Calculated properties

BiBrGd4O4 (C2/m, No. 12); r2SCAN+rVV10; density 8.29 g/cm³; cohesive energy 6.35 eV/atom; states at Fermi level 0.115 per eV per atom
Zn2Ga7P9 (Imm2); r²SCAN; density 4.12 g/cm³; energy above competing phases 72 meV/atom; cohesive energy 3.36 eV/atom; states at Fermi level 0.29 per eV per atom
wurtzite ZnS (P63mc), -0.75% biaxial strain in the (0001) plane; GGA-PBE; calculated band gap 2.1 eV [observed: unstrained ZnS (2H, P63mc): band gap = 3.91 eV (2 K, gap at Gamma)]
Ga6S7 (P-3m1, No. 164); r²SCAN (remark: without LO-TO splitting); top optical phonon 452 cm⁻¹
MoN2Ta (Imm2, No. 44); SevenNet-0 (machine-learned potential); shear modulus (Hill average) 105.4 GPa; Young's modulus (Hill average) 284.7 GPa; Poisson's ratio (Hill average) 0.351; longitudinal speed of sound in a polycrystal 6.258 km/s; transverse speed of sound in a polycrystal 2.998 km/s; elastic Debye temperature 454.1 K
AlCu2Ru (P-3m1, No. 164); r²SCAN; density of states within about 0.2 eV of the Fermi level 0.783 states/eV per atom; shear modulus (Hill average) 73.31 GPa; Young's modulus (Hill average) 193.5 GPa; elastic constant C11 288.3 GPa; elastic constant C12 163.2 GPa; elastic constant C13 93.28 GPa
Cu3Pd5 (Im-3m, No. 229); r²SCAN; density 10.90 g/cm³; energy above competing phases 38 meV/atom; cohesive energy 4.08 eV/atom; states at Fermi level 0.73 per eV per atom
1T-palladium ditelluride; r²SCAN; volume 25 Å³ per atom [observed: volume = 23.90 Å³/atom (113 K, diffraction)]
As2BaFeMn (Cccm, No. 66); r²SCAN; density 5.86 g/cm³; energy above competing phases 32 meV/atom; cohesive energy 3.94 eV/atom; states at Fermi level 0.05 per eV per atom
rocksalt sodium bromide (Fm-3m, No. 225); GGA-PBEsol; bulk modulus 22 GPa [observed: bulk modulus = 19.6 GPa (single crystal, 298 K, from single-crystal elastic constants)]
BrMg3NO (R3m, No. 160); r2SCAN+rVV10; volume 14 Å³ per atom
Ag2NbO6Ru (C2, No. 5); r²SCAN; energy of formation -1.4 eV per atom
uranyl selenite (P21/m, No. 11); HSE06+D3; energy of formation -2.2 eV per atom [observed: formation enthalpy = -1522 kJ/mol (298.15 K)]
Al5As3InN3 (P3m1, No. 156), external pressure of 4 GPa; DFT-LDA; density of states within about 0.4 eV of the Fermi level 0.221 states/eV per atom
chromium niobate (Cmmm, No. 65); MACE-MPA-0 (machine-learned potential); lowest optical phonon at the zone centre (negative if imaginary) -82.99 cm⁻¹
HfNbBe4 (F-43m); r²SCAN; density 6.94 g/cm³; energy above competing phases 70 meV/atom; cohesive energy 4.82 eV/atom; states at Fermi level 0.54 per eV per atom